Computed values

* diamond cubic Si (space group Fd-3m), Au on Si's site next to interstitial F: HSE06 spin magnetic moment in the +2 charge state 0 μB, spin magnetic moment in the +1 charge state 1 μB, spin magnetic moment in the -1 charge state 1 μB
* Pd2CuSi4 (space group R-3m): r2SCAN bulk modulus K 142 GPa
* TlAgV2O6 (space group C2/c, monoclinic): HSE06 high-frequency dielectric constant 4.18, refractive index (RI) 2.04, n_max − n_min 0.102, R (below Eg) 0.118, electronic contribution to the polarizability 19.1 Å³ per formula unit
* SiO2 (space group Ibam): HSE06 calculated lowest direct bandgap 7.82 eV, calculated band-gap energy (incl. SOC) 7.62 eV; vs lab value: SiO2 (P42/mnm): optical gap = 8.75 eV (single crystal, 290 K, optical absorption threshold); SiO2 (phase not stated): band gap = 9.0 eV (300 K)
* Ba2MnScTe5 (space group Cmc2_1, orthorhombic): r2SCAN+rVV10 electron occupation of the 5p subshell per barium atom 6.0, normalized first moment of the occupied Ba 5p projected density of states about EF -12.91 eV, electron occupation of the 3d subshell per manganese atom 5.4, normalized first moment of the occupied Mn 3d projected density of states about EF -3.08 eV, electron occupation of the 3d subshell per scandium atom 1.7, normalized first moment of the occupied Sc 3d projected density of states about EF -1.86 eV
* RbVWO6 (space group P312): r2SCAN absolute value of eQV_zz/h at the vanadium nucleus 4.51 MHz, highest V NQR frequency 0.967 MHz, electric field gradient (EFG) Vzz at tungsten nuclei -13.0 ×10²¹ V/m², EFG asymmetry parameter η at the W site 0.00, electric field gradient (EFG) Vzz at oxygen nuclei -1.81 ×10²¹ V/m², EFG asymmetry parameter η at the O site 0.28
* KPbVO5 (space group C2/c, monoclinic): r2SCAN average volume per atom 15 Å³ per atom
* Ta8Ni7B6 (space group R-3): r2SCAN enthalpy of formation -0.3 eV atom⁻¹
* FePt4Pd3 (space group I4/mmm): LDA DOS near EF (about ±0.2 eV) 2.123 states/eV per atom, maximum local spin moment 0.000 μB
* Sn2MoSiO6 (space group R3, rhombohedral): r2SCAN+rVV10 lowest q = 0 optical phonon frequency ν_opt (minus sign if imaginary) -970.7 cm^-1
* CaSe2O5 (space group Pbca), F on O's site, site 8c at 0.1 0.52 0.18: r2SCAN with HSE06 band edges (remark: further charges may be stable) (+/0) thermodynamic transition level above the valence band edge 2.23 eV, (+/0) thermodynamic transition level below the conduction band edge 2.67 eV, (0/-) thermodynamic transition level above the valence band edge 2.85 eV, (0/-) thermodynamic transition level below the conduction band edge 2.05 eV
* MnCu2Zn (space group Fm-3m, cubic): r2SCAN average volume per atom 13 Å³ per atom
* Li3Ce2ScSe6 (space group C2/m, monoclinic): r2SCAN electric field gradient (EFG) Vzz at scandium nuclei -0.18 ×10²¹ V/m², EFG asymmetry parameter η at the Sc site 0.48, absolute value of eQV_zz/h at the scandium nucleus 0.957 MHz, highest Sc NQR frequency 0.200 MHz
* Ba2CaS3 (space group P-3m1, trigonal), constrained to the Ba2SrS3 lattice: PBEsol elastic constant C33 71.42 GPa, elastic constant C44 30.46 GPa, Hill-averaged Poisson ratio 0.235, longitudinal wave velocity of the polycrystalline aggregate 4.401 km/s, polycrystalline transverse sound velocity 2.590 km/s, ΘD (elastic) 275.1 K
* La4Mo2O11 (space group P42/n): r2SCAN+U elastic modulus c11 223 GPa, elastic modulus c12 79.8 GPa, elastic modulus c13 93.4 GPa, elastic modulus c33 218 GPa, elastic modulus c44 57.6 GPa, elastic modulus c66 49.9 GPa
* Rb4RuO5 (space group C2, monoclinic): r2SCAN largest magnetic moment from the spin density integrated over an atomic sphere 0.87 μB
* W3Ni2Ir2 (space group Cmmm, orthorhombic): r2SCAN reflectivity (450 nm) 61 %, reflectivity (550 nm) 61 %, reflectivity (633 nm) 62 %, reflectivity (650 nm) 62 %
* amorphous Mo65Ir35 (at.%): r2SCAN (remark: a learned potential made the glass) mass density (ρ) 13.803 g/cm³, mean coordination 12.466, average bond length d_avg 2.819 Å, formation energy per atom 0.047 eV atom⁻¹
* Li2PbSi (space group F-43m, cubic): WC enthalpy of formation 0.0 eV atom⁻¹
* Al3Sc(111) on AlF3(01−12) (rhombohedral trifluoride structure): r2SCAN+rVV10 interface distance d_int 1.87 Å
* SnZn3Se3Te (space group R3m, rhombohedral): MACE-MPA-0 (machine-learned potential) average volume per atom 28 Å³ per atom
* WNi6Rh (space group I4/mmm, tetragonal): r2SCAN W atomic magnetic moment μ(W) -0.06 μB, Rh atomic magnetic moment μ(Rh) 0.08 μB
* CdTe(001) covered by YAg: r2SCAN interfacial energy -0.90 J/m²
* U3O8 (space group Cmmm, orthorhombic): r2SCAN+U shifted to the HSE06 gap real part of the refractive index for E ∥ a at 589 nm 2.19, RI at 589 nm (along b) 2.39, refractive index n in the crystallographic c direction at λ = 589 nm 2.35
* Ag3TaS4 (space group P-43m, cubic): r2SCAN+rVV10 and r2SCAN elastic modulus c11 56.6 GPa, elastic modulus c12 10.7 GPa, elastic modulus c44 5.9 GPa
* KInH2F4 (space group I422): HSE06 enthalpy of formation -2.0 eV atom⁻¹
* ScTiB3 (space group Cmcm, orthorhombic): r2SCAN CIELAB lightness L* 73, a* (CIELAB colour) -1, CIE b* 0.00, C* (CIELAB color) 1
* Li2ZrI6 (space group R-3, rhombohedral): r2SCAN+rVV10 valence-band hole effective mass within the ab plane 2.2 mₑ, m*h,∥c 0.54 mₑ
* BaAu2SnS4 (space group C222_1, orthorhombic), fluorine atom occupying a sulfur lattice site (F_S), 8c site (0.22, 0.32, 0.01): HSE06 (remark: further charges may be stable) (+/-) thermodynamic transition level above the valence band edge 0.67 eV, (+/-) thermodynamic transition level below the conduction band edge 0.81 eV
* Pr2ErIn3Te6 (space group C2/m): r2SCAN+rVV10 average volume per atom 34 Å³ per atom
* Pd8In2Sn (space group Immm, orthorhombic): r2SCAN worst-axis resistivity scaling figure of merit ρ0 × λ 14.7 ×10⁻¹⁶ Ω m²
* MoRh2Cu (space group P2/m, monoclinic): r2SCAN net magnetic moment μ 0.0 μB per atom